LiIrAs$_2$ (Pnnm, orthorhombic)
functional: r²SCAN
formation energy: -0.53 eV per atom

B2 Er1 Rh3 (No. 191)
functional: PBE
remark: 4f moments left out
net magnetic moment: 0.00 μB per atom

Cs$_3$NaS (P6$_3$/mmc, hexagonal)
functional: PBE
formation energy: -0.57 eV per atom

LaCo$_4$B (P6/mmm, hexagonal), without spin polarization
functional: r²SCAN
density: 8.55 g/cm³
cohesive energy: 4.79 eV/atom
states at Fermi level: 1.23 per eV per atom

RhVO$_4$ (I4$_1$md, tetragonal)
functional: DD-r2SCANH with spin-orbit coupling
excess of the least direct gap over the band gap by DD-r2SCANH: 0.03 eV

Cu$_3$O$_4$ (P2$_1$/c, monoclinic)
functional: r2SCAN+rVV10
largest atomic moment: 0.22 μB
magnetisation: 0.13 T
size of the spin polarisation at Fermi level: 56 %
lead of parallel spins over the best other order: 10 meV per magnetic atom

Mn$_2$CoAl$_3$ (P4/mmm, tetragonal)
functional: r²SCAN
volume: 13.0 Å³ per atom

LaGdSc$_2$O$_6$ (Pmn2$_1$, orthorhombic)
functional: PBE
theoretical band gap: 3.28 eV

cubic Pb$_2$ScNbO$_6$ (Fm$\bar{3}$m, cubic)
functional: r²SCAN
net magnetic moment: 0.00 μB per atom

Zn$_2$(TeO$_3$)Cl$_2$ (P2$_1$/m, monoclinic)
functional: r2SCAN+rVV10
volume: 16.8 Å³ per atom
measured: Zn2(TeO3)Cl2 (Pccn): volume = 19.34 Å³/atom (123 K, diffraction)

CuAlSiSe$_4$ (I$\bar{4}$, tetragonal)
functional: HSE06
theoretical band gap: 3.10 eV

YCrI (P$\bar{3}$m1, trigonal), double counting: following, kelvin: 600
functional: PBEsol+DMFT at 600 K, paramagnetic
paramagnet's gap by DMFT: 0.0 eV
mass enhancement by DMFT: 2.3
electronic heat capacity coefficient γ by DMFT, per formula unit: 10.2 mJ/(mol K²)
paramagnet's largest lasting local moment along one axis by DMFT: 1.4 μB
largest instantaneous local moment along one axis by DMFT: 2.54 μB

Al1 Br6 Cs2 Li1 (No. 225)
functional: time-dependent LDA
main peak of electron energy loss by TDDFT: 20.3 eV

Nb$_2$Co$_3$Ga (P6$_3$/mmc, hexagonal)
functional: r²SCAN
density: 8.72 g/cm³
energy above competing phases: 55 meV/atom
cohesive energy: 5.20 eV/atom
states at Fermi level: 0.70 per eV per atom

ZrSSe (P3m1, trigonal), freestanding sheet, 2 monolayers
functional: PBE+D3(BJ)
cleavage energy: 0.45 J/m²

CaSn$_2$F$_6$ (P4$_2$/m, tetragonal)
functional: PBE
density: 2.56 g/cm³
energy above competing phases: 50 meV/atom
cohesive energy: 4.46 eV/atom

Rb2LiNiF6 (C2/m)
functional: r2SCAN+U
remark: the magnetic order is undecided
net magnetic moment: 0.10 μB per atom

CaBe$_2$As$_2$ (P$\bar{3}$m1, trigonal)
functional: diffusion Monte Carlo on cohesion (with LDA's fixed nodes)
cohesive energy by diffusion Monte Carlo: 3.59 eV per atom

diamond (111) with mixed Cl/F/H termination (1/3 ML each) under +1.1% strain
functional: PBEsol
grafting energy: 0.835 eV per site

Zr2N2S (P-3m1), +1% biaxial strain in the (0001) plane
functional: LDA
theoretical band gap: 0.52 eV
measured: Zr2N2S (P63/mmc): optical gap = 2.9 eV (film, nanostructure, 99 nm, ellipsometry)

LuSc$_2$Te$_3$ (P6$_3$/mmc, hexagonal)
functional: r²SCAN
density: 6.86 g/cm³
energy above competing phases: 38 meV/atom
cohesive energy: 4.49 eV/atom
states at Fermi level: 0.68 per eV per atom

Mo$_2$CrB$_6$ (P6/mmm, hexagonal)
functional: r²SCAN
largest atomic moment: 2.22 μB
magnetisation: 0.00 T
size of the spin polarisation at Fermi level: 0.0 %
lead of parallel spins over the best other order: -3 meV per magnetic atom

vacancy-ordered double perovskite Cs2PtCl6 (Fm-3m)
functional: PET-MAD-S 1.6 (machine-learned potential)
volume: 30.7 Å³ per atom
measured: volume = 29.35 Å³/atom (diffraction)

tetragonal AgGaS$_2$, neutral vacant Ag site
functional: r²SCAN
change of the net moment by a vacancy: 0.00 μB

MgZnSSe (P3m1, trigonal)
functional: HSE06@PBE
theoretical band gap: 2.73 eV

hexagonal La2O2S (P-3m1)
functional: PBE
density: 5.69 g/cm³
energy above competing phases: -107 meV/atom
cohesive energy: 6.71 eV/atom
measured: density = 5730 kg/m³

LiZn$_4$GaO$_6$ (C222, orthorhombic)
functional: r²SCAN
formation energy: -1.82 eV per atom

VTc$_2$Rh (Cmcm, orthorhombic)
functional: r²SCAN
formation energy: -0.18 eV per atom

RhCuAl2 (P4/mmm)
functional: MACE-MPA-0 (machine-learned potential)
lowest optical phonon at the zone centre (negative if imaginary): 105.0 cm⁻¹

CuTaW$_2$ (P4mm, tetragonal)
functional: PBEsol
formation energy: 0.14 eV per atom

Li2O2 (Pnma)
functional: r²SCAN
density: 2.37 g/cm³
energy above competing phases: 15 meV/atom
cohesive energy: 3.72 eV/atom
measured: Li2O2 (P63/mmc): density = 2.31 g/cm³

UHfTc2 (Fm-3m)
functional: PBE
density: 13.85 g/cm³
cohesive energy: 6.80 eV/atom
states at Fermi level: 2.36 per eV per atom